DFT results

When δ-aluminium oxide hydroxide (space group Pmn2₁, no. 31) is calculated with DFT (PBEsol), the depth of the polar well is 2.6 meV per atom and the barrier to reversing the polarisation is 2.6 meV per atom. We ran the learned potential PET-MAD, at its own relaxed structure and not DFT's on BeSiO3 (space group Ibca) and found that its volume in a learned potential, at its own relaxed structure is 10.73 Å³ per atom, its formation energy in a learned potential, at its own relaxed structures is -2.974 eV per atom and its energy above rivals in a learned potential, at its own relaxed structures is 45 meV per atom. When Eu₂VO₄ (space group I4/mmm, no. 139) is calculated with r2SCAN meta-GGA, the largest atomic moment is 6.47 μB, the magnetisation is 1.94 T, the size of the spin polarisation at Fermi level is 100 % and the lead of parallel spins over the best other order is 6 meV per magnetic atom. We ran r2SCAN meta-GGA on Ti₂NiBeP₂ (space group Pmn2₁, no. 31) and found that its formation energy is -0.97 eV per atom. We ran HSE06+D3 on La₂Bi₃Te₃I₉ (space group Cm, no. 8) and found that its computed least direct gap is 1.13 eV, its density is 6.34 g/cm³ and its energy above competing phases is 81 meV/atom. When WIrB4 (space group P-6m2) is calculated with r2SCAN meta-GGA, the formation energy is -0.24 eV per atom. When antifluorite dilithium sulfide (space group Fm-3m, no. 225) (+3% (110) biaxial strain) is calculated with rev-vdW-DF2, the volume is 16.1 Å³ per atom. Measurements on unstrained Li2S (Fm-3m) find a volume of 15.62 Å³/atom (diffraction). We ran DFT (PBEsol) on ordered Ga₀.₂₅Sc₀.₂₅Al₀.₅N (space group R-3m, no. 166) and found that its mean lattice thermal conductivity at 300 K is 11.20 W/(m K), its lattice thermal conductivity across the c axis at 300 K is 13.44 W/(m K), its lattice thermal conductivity along the c axis at 300 K is 6.726 W/(m K) and its mean lattice thermal conductivity at 300 K with a single isotope of each element is 11.24 W/(m K). We ran optB86b-vdW on LiGeI₃ (space group R-3, no. 148) and found that its formation energy is -0.67 eV per atom. We ran CHGNet 0.3.0 (machine-learned potential) on LaNi2B2C (space group I4/mmm) and found that its volume is 11.8 Å³ per atom. We ran DFT (PBEsol) on CrB-type calcium monosilicide and found that its transverse speed of sound in a polycrystal is 4.086 km/s and its elastic Debye temperature is 472.2 K. We ran DFT (PBEsol) on ordered CdS₀.₅Se₀.₅ (space group P-4m2, no. 115) and found that its volume is 26.5 Å³ per atom.